DFT results

Formula & Space group & Case & Functional & Harmonic heat capacity at 298 K by r2SCAN [J/(mol K)] & lab value \\
\hline
YPt2Be2C (yttrium platinum beryllium carbide) & #139 & - & r2SCAN, harmonic, at constant volume & 119.4 & - \\
Ba2Ge2Se5 & #62 & - & r2SCAN+rVV10, harmonic, at constant volume & 216.0 & - \\
Br2Cs2I5Tl3 & #123 & - & r2SCAN+rVV10, harmonic, at constant volume & 296 & - \\
wurtzite LaN & P63mc & - & r2SCAN, harmonic, at constant volume & 43.6 & LaN (Fm-3m): heat capacity = 11.487 cal/(mol K) (293 K) \\
AlC2LiN4 & #60 & - & r2SCAN+D4, harmonic, at constant volume & 123.2 & - \\
intermetallic LiMgIn2 & #139 & - & r2SCAN, harmonic, at constant volume & 94.4 & - \\
ZnSnF6 (zinc tin fluoride) & #148 & - & r2SCAN, harmonic, at constant volume & 167.2 & - \\
O4PbS & #63 & element: Pb & r2SCAN, harmonic, at constant volume & 102.6 & O4PbS (Pnma): heat capacity = 103 J/(mol K) (298.15 K, evaluated compilation) \\
BaO (barium oxide) & #194 & - & r2SCAN, harmonic, at constant volume & 46.2 & BaO (Fm-3m): heat capacity = 47.78 J/(mol K) \\
B1 LaTe & - & - & r2SCAN, harmonic, at constant volume & 48.8 & - \\
AlBr3FrH & #14 & - & r2SCAN+rVV10, harmonic, at constant volume & 126.6 & - \\
Li2ZrBr4Cl2 & Cc & - & r2SCAN, harmonic, at constant volume & 213.3 & - \\
YNbB4 (yttrium niobium boride) & #191 & - & r2SCAN, harmonic, at constant volume & 97.8 & - \\
intermetallic Y2Ni2Sn & #127 & - & r2SCAN, harmonic, at constant volume & 121.0 & - \\
Ga2O3 (gallium oxide) & #9 & - & r2SCAN, harmonic, at constant volume & 91.5 & Ga2O3 (monoclinic, C2/m): heat capacity = 92.11 J/(mol K) (298 K) \\
KI2O5F & Pc & - & r2SCAN+rVV10, harmonic, at constant volume & 181.8 & - \\
Be2SiON2 & Cmc21 & - & r2SCAN, harmonic, at constant volume & 76.2 & - \\
HfCu2Si2 & I4/mmm & - & r2SCAN, harmonic, at constant volume & 110.5 & - \\
BeCrO4 (beryllium chromium oxide) & #82 & element: O & r2SCAN, harmonic, at constant volume & 96.6 & - \\
Th2BiSb (thorium bismuth antimonide) & #123 & - & r2SCAN, harmonic, at constant volume & 98.0 & - \\
intermetallic Pd2ZrIn & #225 & - & r2SCAN, harmonic, at constant volume & 96.8 & - \\
LaTc4Ge2 (lanthanum technetium germanide) & #65 & element: Ge & r2SCAN, harmonic, at constant volume & 163.1 & - \\
intermetallic PaAl4 & #139 & - & r2SCAN, harmonic, at constant volume & 111.0 & - \\
LiBeGe (lithium beryllium germanide) & #129 & element: Ge & r2SCAN, harmonic, at constant volume & 63.9 & - \\
Li3LaAs2 (lithium lanthanum arsenide) & #164 & - & r2SCAN, harmonic, at constant volume & 133.8 & - \\
KAgS (potassium silver sulfide) & #194 & element: K & r2SCAN, harmonic, at constant volume & 71.7 & - \\
Li2Hf3O7 (lithium hafnium oxide) & #173 & - & r2SCAN, harmonic, at constant volume & 226 & - \\
antiperovskite CLa3Sn & - & - & r2SCAN, harmonic, at constant volume & 119.5 & - \\
BeSiO3 & Aem2 & - & r2SCAN, harmonic, at constant volume & 70.5 & - \\
intermetallic Pd2Au & #62 & element: Au & r2SCAN, harmonic, at constant volume & 72.3 & - \\
intermetallic LiCa2Pd2 & #71 & element: Li & r2SCAN, harmonic, at constant volume & 117.0 & - \\
NaBiTe2 & R-3m & element: Na & r2SCAN, harmonic, at constant volume & 98.0 & - \\